Simulation summary

Task: estimate the HSE06@PBE result for a sheet of Ga2SeS (R3m) (4 layers).
Answer: computed minimum direct band gap 2.045 eV

Task: estimate the r²SCAN+rVV10 and r²SCAN result for YLa3S6 (R-3).
Answer: frequency ω of the strongest infrared-active mode 204 1/cm, infrared intensity I_IR of the strongest IR-active phonon 1514 km/mol, ΣI_IR 5417 km/mol and frequency of the highest polar LO mode 338 1/cm

Task: estimate the r2SCAN result for SnV4O12 (C2).
Answer: magnetic moment 0.0 Bohr magnetons per atom

Q: What does PET-OMat-S (machine-learned potential) give for AuPdCa2 (Fm-3m) (+1% biaxial strain in the (110) plane)?
A: The strain energy per atom is 1.169 meV/atom and the ⟨σ_∥⟩ (tension positive) is 0.783 GPa.

Q: What does r2SCAN give for Pm2(CN2)S2 (C2/m) (remark: 4f levels left out)?
A: The E_hull is 0.0 meV/atom and the crystallographic density D_x is 4.98 g/cm³.

Q: What does r2SCAN give for CoScC2 (P4/nmm)?
A: The superconducting Tc (mu* = 0.10) is 0.00 K and the superconducting Tc (mu* = 0.16) is 0.00 K.

Task: estimate the HSE06 result for CaNaRb2F6 (Fm-3m) (at 9 GPa) (remark: doubtful: a missing or small moment may come from starting with too little spin, or none).
Answer: computed VBM–CBM gap 0.0 eV

Q: What does r2SCAN give for Ru2USi2 (I4/mmm)?
A: The real part of the dielectric function at 633 nm is 7.7 and the ε″(633 nm) is 19.

Task: estimate the r²SCAN+U result for Ti4Ba3O9 (C2).
Answer: average Ba Bader charge 1.52 e, average Ti Bader charge 2.00 e and average O Bader charge -1.40 e

Task: estimate the r²SCAN+rVV10 result for BaNaP (P-62m).
Answer: B/G 1.50, longitudinal acoustic velocity 4.32 km s⁻¹, v_t 2.56 km s⁻¹, Debye velocity 2.84 km s⁻¹, θ_D 278 K and glass limit of κ_lat 0.57 W/(m·K)

Task: estimate the r2SCAN result for NbAgO3 (R3c).
Answer: cell volume per atom 12 Å³ per atom
Measurements on NbAgO3 (Pbcm) find a volume of 12.15 Å³/atom (292 K, diffraction).

Q: What does r2SCAN give for CdTi2O5 (Cmcm)?
A: The magnetic moment is 0.0 Bohr magnetons per atom.

Q: What does HSE12 give for CaKBr3(0001) surface (R-3) (14.3 Å film)?
A: The computed VBM–CBM gap is 6.0 eV.

Task: estimate the r2SCAN result for ZnPdRu2Sc4 (R-3m).
Answer: reflectance (λ = 450 nm) 42 %, reflectance (λ = 550 nm) 46 %, reflectance (λ = 633 nm) 51 % and reflectance (λ = 650 nm) 52 %

Q: What does PBEsol ΔSCF, scaled to measurement give for NaBa2LaC4N8 (P422)?
A: The estimated lowest 4f→5d absorption energy of Ce³⁺ is 2.41 eV.

Task: estimate the r2SCAN result for Pd9VSc2 (P4/mmm).
Answer: ρλ along the worst axis 46.9 ×10⁻¹⁶ Ω m²

Task: estimate the r2SCAN result for Ba2Au2Ga (C2/m).
Answer: interband part of Im ε(ω) at a photon energy of 0.5 eV 66, interband part of Im ε(ω) at a photon energy of 0.75 eV 43, interband part of Im ε(ω) at a photon energy of 1 eV 34, interband part of Im ε(ω) at a photon energy of 1.25 eV 25, interband part of Im ε(ω) at a photon energy of 1.5 eV 20 and interband part of Im ε(ω) at a photon energy of 2 eV 11

Task: estimate the HSEsol result for C replacing O (C_O) in ceria (CeO2) (6.25% C).
Answer: computed electronic gap between occupied and empty levels 0.963 eV, net magnetic moment of the simulation cell (spin only) 2 μ_B and maximum local spin moment 0.765 μ_B

Task: estimate the r2SCAN result for A15 AuZr3 (Pm-3n).
Answer: density of states at the Fermi level 0.92 per eV per atom

Task: estimate the r2SCAN result for Y3RhAu2In3 (P-62m).
Answer: In 5s electron count per atom (filled states) 1.1, mean energy of the filled indium 5s states measured from the Fermi level -5.88 eV, In 5p electron count per atom (filled states) 2.3 and mean energy of the filled indium 5p states measured from the Fermi level -2.50 eV

Task: estimate the r²SCAN+rVV10 shifted to the HSE06 gap result for PuAgRbCl5 (C2/c).
Answer: photon energy hν at the 1 per micron onset of direct absorption 3.54 eV, computed offset of the absorption onset above the band gap 0.04 eV, photon energy hν at the 10 per micron onset of direct absorption 5.90 eV, α at 589 nm (direct transitions only) 0.00 per μm and ideal solar cell efficiency η (thickness L = 0.5 μm, direct absorption) 0.8 %

Q: What does r²SCAN+rVV10 give for η-Mn3N2 (I4/mmm) (+1.5% biaxial strain in the (001) plane)?
A: The magnetic moment is 0.0 Bohr magnetons per atom.

Q: What does WC give for CoNi (R-3m)?
A: The magnetic moment is 1.1 Bohr magnetons per atom.
In the lab, CoNi (alloy, Fm-3m) shows a saturation moment per atom of 1.235 μB (magnetic induction).

Q: What does r²SCAN + SOC give for Ga2RaGeS6 (P1)?
A: The r2SCAN E_g w/ SOC is 3.20 eV.

Task: estimate the HSE06 + SOC result for SnCdAg2Te2Se2 (Fmm2).
Answer: electron effective mass along the lightest direction 0.087 m0, m_e* (heaviest direction) 0.096 m0, density of states effective mass for electrons 0.075 m0, electron effective density of states (Nc) at 300 K 5.2e+17 cm⁻³, effective mass of a hole (m*_h) 0.31 m0 and effective mass of holes m_h along the lowest-mass direction 0.13 m0

Q: What does QSGW give for Cl (P21/c) (at 4.5 GPa)?
A: The computed VBM–CBM gap is 5.3 eV.

Task: estimate the PBEsol result for Mg4Ca2TeS5 (C2/m).
Answer: ΔH_f -1.6 eV per atom

Task: estimate the PBEsol result for AlAuNb4C2 (P-6m2).
Answer: c33 317.4 GPa, c44 113.4 GPa, polycrystalline Poisson's ratio ν (Hill average) 0.273, longitudinal wave velocity of the polycrystalline aggregate 6.218 km s⁻¹, transverse acoustic velocity v_T in polycrystalline form 3.477 km s⁻¹ and Debye temperature Θ_D from the average sound velocity 472.4 K

Task: estimate the r²SCAN and r²SCAN+rVV10 result for GeS (Imm2).
Answer: index of refraction for a-polarized light 2.950, refractive index for polarisation parallel to the b-axis 2.592 and index of refraction for c-polarized light 2.961
In experiments on GeS (Pnma), the refractive index is 3.48 (at 589 nm).

Task: estimate the r²SCAN with HSE06 band edges result for interstitial H (H_i) in Y2C3O9 (I213) (in the growth that favours it most).
Answer: charge-state +1 formation energy (E_F at the VB maximum) -2.16 eV and charge-state -1 formation energy (E_F at the VB maximum) 5.94 eV

Q: What does PBEsol give for MgY3Al2 (P4/mmm)?
A: The computed VBM–CBM gap is 0.0 eV.

Q: What does MS0 give for In3V4 (P6/mmm) (remark: not the ground state; doubtful)?
A: The ΔH_f is 0.4 eV per atom.